Computed values

With HSE06 + spin-orbit coupling, we obtain for n-type carriers in Ga2Mg2Se5 (space group #164) a highest power factor over relaxation time (300 K) of 1.7 ×10¹⁰ W/(m K² s), a highest power factor over relaxation time (600 K) of 4.6 ×10¹⁰ W/(m K² s) and a highest power factor over relaxation time (900 K) of 8.7 ×10¹⁰ W/(m K² s). Calculations on Br4I2K2Te (space group #87) with PBEsol yield a lowest optical phonon at the zone centre (negative if imaginary) of 18.48 cm⁻¹, a mean electronic relative permittivity of 4.693, a long-wavelength refractive index (mean over directions) of 2.166 and a birefringence (extraordinary less ordinary index) of 0.199. With PBEsol+DMFT, we obtain for MoNb2Zn (space group #123) (uniaxial strain ∥ [110]: -2.25%) a largest lasting moment of a d shell in the paramagnet of 0.077 μB, a largest instantaneous moment of a d shell of 1.757 μB and a mass enhancement of the quasiparticles of 1.095. Calculations on AmB2ClO4 (space group #2) with r2SCAN yield a sizes of spin moments (with spin-orbit coupling, Am) of 5.30 μB and a net spin moment (with spin-orbit coupling) of 5.82 μB per formula unit. With r2SCAN, we obtain for Ca2Pt4AgSb3 (space group P-4m2) a states at the Fermi level of 0.38 per eV per atom. With r2SCAN+U, we obtain for the AlCrO6Sb(100) surface (space group #102) (outermost layer 3 O, subsurface AlCrSb) an outer atoms move out from slab middle (O) of 0.10 Å. Calculations on Cl6Cu2InTl (space group #148) with PET-OMat-S (machine-learned potential) yield a lowest optical phonon at the zone centre (negative if imaginary) of 28.24 cm⁻¹. In the lab, RbS2Y (R-3m) shows a volume of 26.95 Å³/atom (302 K, diffraction). Calculations on RbS2Y (space group #166) with PBEsol yield a volume of 26 Å³ per atom. Calculations on electrons in MgZnS2 (space group R3m) with r2SCAN + spin-orbit coupling yield a highest power factor over relaxation time (300 K) of 2.0 ×10¹⁰ W/(m K² s), a highest power factor over relaxation time (600 K) of 5.4 ×10¹⁰ W/(m K² s) and a highest power factor over relaxation time (900 K) of 9.6 ×10¹⁰ W/(m K² s). Calculations on AuC2GaV4 (space group #187) with r2SCAN yield a superconducting temperature at other mu star (0.10) of 0.00 K and a superconducting temperature at other mu star (0.16) of 0.00 K. With r2SCAN, we obtain for F8Hg3Tl2 (space group #12) an energy above hull of 55 meV/atom, a cohesive energy of 2.64 eV/atom, a density of 7.41 g/cm³ and a formation energy with spin-orbit coupling of -1.623 eV/atom. With r2SCAN+rVV10 with HSE06 band edges, we obtain for the titanium disilicide (010) [Cmcm]/trigonal BaMg2Bi2(0001) interface (remark: this method failed a lab check: a barrier's change between two metals on one substrate) an electron barrier of 0.390 eV. With PET-OMAD-S (machine-learned potential), we obtain for Cu4MgSn (space group #216) ((001) plane strained biaxially by +1%) a lowest optical phonon at the zone centre (negative if imaginary) of 65.67 cm⁻¹. With HSE06, we obtain for RhVO4 (rhodium vanadate) (space group #109) a calculated least direct gap of 1.38 eV. With r2SCAN+rVV10, we obtain for Se4Sn5 (space group #14) a vibrational free energy (50 K) of 18 meV/atom, a vibrational free energy (100 K) of 10 meV/atom, a vibrational free energy (200 K) of -21 meV/atom, a vibrational free energy (298 K) of -64 meV/atom, a vibrational free energy (600 K) of -238 meV/atom and a vibrational free energy (1000 K) of -529 meV/atom. Calculations on BiCl8NaPb2 (space group #10) with r2SCAN+rVV10 yield a hole mass (at 20° from [10−1]) of 0.88 m_e, a hole mass (along b) of 1.1 m_e and a hole mass (at 22° from [101]) of 1.8 m_e. Calculations on Cu4PtSc (space group #216) with r2SCAN yield a unscreened plasma energy of free electrons of 4.53 eV, a lowest plasmon of 12.36 eV, a sunlight absorbed by an opaque piece of 40 %, a daylight through a 10 nm film of 24 % and a mean interband ε2 from 800 to 2500 nm of 38. Calculations on a native S interstitial (S_i) in 1T-hafnium disulfide with r2SCAN+rVV10 with HSE06 band edges yield a relaxation energy (electron capture at charge +2) of 0.98 eV, a mean phonon energy (electron capture at charge +2) of 20 meV and a classical barrier to nonradiative capture (electron capture at charge +2) of 0.01 eV. With r2SCAN, we obtain for Al12Mg2Ni7 (space group #174) a volume of 14 Å³ per atom. Calculations on Ga4LaPt2Rh (space group #166) with r2SCAN yield a plasma frequency of 4.43 eV, a rms Fermi velocity of 6.53 ×10⁵ m/s, a resistivity times mean free path of 17.1 ×10⁻¹⁶ Ω m², a lowest plasma frequency of 2.69 eV, a highest plasma frequency of 5.08 eV and a resistivity times mean free path along best axis of 13.4 ×10⁻¹⁶ Ω m². With PET-OMat-S+D3(BJ) (machine-learned potential), we obtain for HfZrSe3Te (space group C2/m) a volume of 26 Å³ per atom. Calculations on SrV2O6 (strontium metavanadate) (space group #21) with r2SCAN yield an energy above hull of 1 meV/atom, a cohesive energy of 5.95 eV/atom and a density of 3.65 g/cm³. Calculations on CrS4Sb (space group #12) with r2SCAN+rVV10 yield a quadrupole coupling size (Sb) of 88.5 MHz and a highest NQR line (Sb) of 26.3 MHz. With r2SCAN, we obtain for La2OSe2 (space group P21/c) (at 600 K) a frequency below which heat is carried (50%) of 38 cm-1 and a frequency below which heat is carried (90%) of 111 cm-1. With r2SCAN, we obtain for AgSn8Sr2 (space group #123) a states at the Fermi level of 0.46 per eV per atom. Calculations on Se5SnSr4 (space group #79) (600 K) with r2SCAN+rVV10 yield a lattice thermal conductivity of 1.5 W/(m K), an isotopically pure lattice thermal conductivity of 1.5 W/(m K), a lattice thermal conductivity in 100 nm grains of 1.3 W/(m K), a lattice thermal diffusivity of 1.1 mm²/s, an isochoric heat capacity of 1.37 MJ/(m³ K) and a heat capacity weighted anharmonic linewidth percent of frequency of 7.9. With r2SCAN, we obtain for morinite (NaCa2Al2(PO4)2(OH)F4·2H2O) a bulk modulus of 83 GPa. With r2SCAN+U, we obtain for Au2NiO4Pd (space group #12) a net moment of 0.0 μB per atom. With r2SCAN+SOC, we obtain for a neutral native Mg interstitial (Mg_i) in Bi2MgZr6 (space group #157) (vs. pure elements, 27 atoms/cell) (remark: doubtful: it includes the strain energy of another functional's geometry) a defect formation energy of 3.1 eV. Calculations on ZnTa2O6 (space group C2) with PBEsol yield an energy of formation of -2.5 eV per atom. Calculations on Au2PdPt (space group #160) with r2SCAN yield a field gradient Vzz (Pd) of -3.06 ×10²¹ V/m², a field gradient's asymmetry (Pd) of 0.00, a quadrupole coupling size (Pd) of 48.8 MHz and a highest NQR line (Pd) of 14.6 MHz. Calculations on CuNiSn (space group #74) (at 4.5 GPa) with r2SCAN+rVV10+SOC yield a density of states within about 0.2 eV of the Fermi level of 0.525 states/eV per atom.